Computed values

Measurements on unstrained ZrN (cubic, Fm-3m) find a resistivity of 21.1 μΩ cm. r²SCAN gives B1 ZrN (uniaxial strain ∥ [111]: +1.5%) an electron-phonon resistivity at 300 K of 15.1 μΩ·cm.
r²SCAN+D3(BJ) gives CSe (space group Pnma) (under 1 GPa) a lowest zone-center optical phonon frequency (negative if imaginary) of -34.76 cm^-1.
As measured, Mg5Ga2 (Ibam) has a formation enthalpy of -48.53 kJ/mol (derived from measured fusion and liquid mixing enthalpies, fusion and mixing calorimetry). LDA predicts that Mg5Ga2 (space group Ibam) has a formation enthalpy of -0.14 eV per atom.
r²SCAN with HSE06 band edges predicts that Mn on Sc's site in zircon-type ScPO4 (space group I41/amd) has a PL FWHM (300 K, electron capture, initial charge 0) of 0.78 eV.
r²SCAN gives HfWO4 (space group P21/c) a crystallographic density D_x of 9.97 g/cm3, an E_compound − E_competing phases of 37 meV atom⁻¹, a cohesive energy (E_coh) of 7.20 eV per atom and a density of states at the Fermi energy of 0.09 per eV per atom.
EAM (force field) predicts that L12 Au3Cu ([110], [001] shear strain component = +1.2%) has a strain energy of 0.345 meV atom⁻¹ and a τ_shear of 0.601 GPa.
r²SCAN+rVV10 predicts that Ba3Al2P4 (space group Pnma) has an average on-site IFC (Ba) of 64 N/m, an average on-site IFC (Al) of 149 N/m and an average on-site IFC (P) of 116 N/m.
r²SCAN gives LaPt4GaAl2 (space group R-3m) an electronic density of states at the Fermi level N(E_F) of 0.24 per eV per atom.
r²SCAN+rVV10 gives C26H32B2N2P2 (space group P-1) an avg. Bader vol. (C) of 11.3 Å³, an avg. Bader vol. (H) of 7.6 Å³, an avg. Bader vol. (B) of 4.0 Å³, an avg. Bader vol. (P) of 10.5 Å³ and an avg. Bader vol. (N) of 15.5 Å³.
r²SCAN predicts that Y6ZrO12 (space group R-3) has an avg. Bader vol. (Y) of 12.4 Å³, an avg. Bader vol. (Zr) of 10.3 Å³ and an avg. Bader vol. (O) of 14.8 Å³.
r²SCAN+rVV10 gives La4SbSe2S (space group Imma) a formation enthalpy of -2.11 eV per atom.
Experimentally, RuSb2 (Pnnm) has a band gap of 0.29 eV (orthorhombic marcasite-type, single crystal, electrical resistivity). r²SCAN0 gives marcasite-type RuSb2 (space group Pnnm) a theoretical energy band gap of 1.25 eV.